[hybrid DFT (HSE06)] SrAl2O4 (P2_1/c, monoclinic): formation energy from the elements = -3.17 eV per atom [experiment: SrAl2O4 (P21): formation enthalpy -2325 kJ/mol (298 K, Barin's thermochemical tables)]
[r2SCAN+U] Ni2V4O9 (Cc): formation energy from the elements = -2.14 eV per atom
[PET-OMAD-S (machine-learned potential)] Mg2AgInSe4 (Cm): formation energy from the elements = -0.77 eV per atom
[vdW-DF2] GdB6 (Pm-3m, cubic): formation energy from the elements = -0.47 eV per atom
[r2SCAN+rVV10] C14H14CuN4O8 (P-1): formation energy from the elements = -0.42 eV per atom
[r2SCAN+rVV10] BiMnSe2Br (Pnma, orthorhombic): formation energy from the elements = -0.78 eV per atom
[DFT (r2SCAN)] La2Au (Immm, orthorhombic): formation energy from the elements = -0.47 eV per atom
[DFT (r2SCAN)] Hf2Ru5GeB2 (P4/mbm, tetragonal): formation energy from the elements = -0.72 eV per atom